DFT-r2SCAN gives RbSn (I41/acd) a κ_L along the highest-κ direction at 300 K (r2SCAN, BTE) of 0.29 W/mK.
DFT-r2SCAN gives GeSiO4 (P3121) (temperature: 300) a κ_L along the highest-κ direction at 300 K (r2SCAN, BTE) of 9.49 W/mK, an isotope-pure κ_ph at T = 300 K, averaged over directions (BTE, r2SCAN) of 6.53 W/mK, a proportion of heat-carrying phonon scattering due to four-phonon interactions in an r2SCAN BTE calculation at 300 K of 21.0 %, a phonon MFP at 50% of cumulative κ_L at 300 K from the Boltzmann transport equation with r2SCAN of 46.6 nm, a lattice thermal conductivity along the a axis at 300 K from the Boltzmann transport equation with r2SCAN of 4.97 W/mK and a lattice thermal conductivity along the b axis at 300 K (BTE, r2SCAN) of 4.97 W/mK.
DFT-r2SCAN gives Bi2Mg4O9 (P-3c1) a κ_L along the highest-κ direction at 300 K (r2SCAN, BTE) of 9.07 W/mK.
DFT-r2SCAN gives YIn3N4 (Cm) a κ_L along the highest-κ direction at 300 K (r2SCAN, BTE) of 52.50 W/mK.
As measured, CeO2 (Fm-3m) has a thermal conductivity of 14.1 W/(m K) (polycrystal, 95% dense, 295 K). DFT-r2SCAN predicts that fluorite CeO₂ (temperature: 300) has a κ_L along the highest-κ direction at 300 K (r2SCAN, BTE) of 13.96 W/mK, an isotope-pure κ_ph at T = 300 K, averaged over directions (BTE, r2SCAN) of 13.98 W/mK, a proportion of heat-carrying phonon scattering due to four-phonon interactions in an r2SCAN BTE calculation at 300 K of 4.6 %, a phonon MFP at 50% of cumulative κ_L at 300 K from the Boltzmann transport equation with r2SCAN of 9.2 nm, a lattice thermal conductivity along the a axis at 300 K from the Boltzmann transport equation with r2SCAN of 13.96 W/mK and a lattice thermal conductivity along the b axis at 300 K (BTE, r2SCAN) of 13.96 W/mK.
DFT-r2SCAN gives the rubidium aluminum fluoride RbAlF₄ (Pmmn) a κ_L along the highest-κ direction at 300 K (r2SCAN, BTE) of 4.00 W/mK.
r²SCAN+rVV10 gives LuInN2 (R-3m) (temperature: 300) a κ_L along the highest-κ direction at 300 K (r2SCAN, BTE) of 17.77 W/mK, an isotope-pure κ_ph at T = 300 K, averaged over directions (BTE, r2SCAN) of 16.34 W/mK, a proportion of heat-carrying phonon scattering due to four-phonon interactions in an r2SCAN BTE calculation at 300 K of 8.0 %, a phonon MFP at 50% of cumulative κ_L at 300 K from the Boltzmann transport equation with r2SCAN of 37.9 nm, a lattice thermal conductivity along the a axis at 300 K from the Boltzmann transport equation with r2SCAN of 17.77 W/mK and a lattice thermal conductivity along the b axis at 300 K (BTE, r2SCAN) of 17.77 W/mK.
DFT-r2SCAN gives the cesium zinc indium telluride CsZnInTe₃ (C2/c) (temperature: 300) a κ_L along the highest-κ direction at 300 K (r2SCAN, BTE) of 0.41 W/mK, an isotope-pure κ_ph at T = 300 K, averaged over directions (BTE, r2SCAN) of 0.34 W/mK, a proportion of heat-carrying phonon scattering due to four-phonon interactions in an r2SCAN BTE calculation at 300 K of 25.8 %, a phonon MFP at 50% of cumulative κ_L at 300 K from the Boltzmann transport equation with r2SCAN of 5.1 nm, a lattice thermal conductivity along the a axis at 300 K from the Boltzmann transport equation with r2SCAN of 0.40 W/mK and a lattice thermal conductivity along the b axis at 300 K (BTE, r2SCAN) of 0.40 W/mK.
r²SCAN+rVV10 gives Bi2SeS2 (R-3m) a κ_L along the highest-κ direction at 300 K (r2SCAN, BTE) of 2.94 W/mK.
r²SCAN+rVV10 predicts that the calcium nickel cobalt oxide CaNiCo₂O₆ (P3̄1m) (temperature: 300) has a κ_L along the highest-κ direction at 300 K (r2SCAN, BTE) of 47.76 W/mK, an isotope-pure κ_ph at T = 300 K, averaged over directions (BTE, r2SCAN) of 35.75 W/mK, a proportion of heat-carrying phonon scattering due to four-phonon interactions in an r2SCAN BTE calculation at 300 K of 4.7 %, a phonon MFP at 50% of cumulative κ_L at 300 K from the Boltzmann transport equation with r2SCAN of 50.0 nm, a lattice thermal conductivity along the a axis at 300 K from the Boltzmann transport equation with r2SCAN of 47.76 W/mK and a lattice thermal conductivity along the b axis at 300 K (BTE, r2SCAN) of 47.76 W/mK.
r²SCAN+rVV10 predicts that the magnesium beryllium tin antimonide MgBeSn₂Sb₄ (I4̄) has a κ_L along the highest-κ direction at 300 K (r2SCAN, BTE) of 11.30 W/mK.
r²SCAN+rVV10 predicts that the aluminum bismuth arsenide Al₂BiAs (I4̄2d) has a κ_L along the highest-κ direction at 300 K (r2SCAN, BTE) of 20.37 W/mK.
DFT-r2SCAN predicts that GaAlN2 (P3m1) has a κ_L along the highest-κ direction at 300 K (r2SCAN, BTE) of 213.18 W/mK.
DFT-r2SCAN gives the silver copper tantalum telluride Ag₂CuTaTe₄ (P4̄2m) (temperature: 300) a κ_L along the highest-κ direction at 300 K (r2SCAN, BTE) of 3.19 W/mK, an isotope-pure κ_ph at T = 300 K, averaged over directions (BTE, r2SCAN) of 2.67 W/mK, a proportion of heat-carrying phonon scattering due to four-phonon interactions in an r2SCAN BTE calculation at 300 K of 15.9 %, a phonon MFP at 50% of cumulative κ_L at 300 K from the Boltzmann transport equation with r2SCAN of 116.9 nm, a lattice thermal conductivity along the a axis at 300 K from the Boltzmann transport equation with r2SCAN of 2.38 W/mK and a lattice thermal conductivity along the b axis at 300 K (BTE, r2SCAN) of 2.38 W/mK.
DFT-r2SCAN predicts that ZrCuSiAs-type ZnLaAsO has a κ_L along the highest-κ direction at 300 K (r2SCAN, BTE) of 7.63 W/mK.
r²SCAN+rVV10 gives the zirconium tin oxide ZrSnO₄ (P2/c) (temperature: 300) a κ_L along the highest-κ direction at 300 K (r2SCAN, BTE) of 13.55 W/mK, an isotope-pure κ_ph at T = 300 K, averaged over directions (BTE, r2SCAN) of 12.20 W/mK, a proportion of heat-carrying phonon scattering due to four-phonon interactions in an r2SCAN BTE calculation at 300 K of 2.7 %, a phonon MFP at 50% of cumulative κ_L at 300 K from the Boltzmann transport equation with r2SCAN of 43.5 nm, a lattice thermal conductivity along the a axis at 300 K from the Boltzmann transport equation with r2SCAN of 13.49 W/mK and a lattice thermal conductivity along the b axis at 300 K (BTE, r2SCAN) of 9.63 W/mK.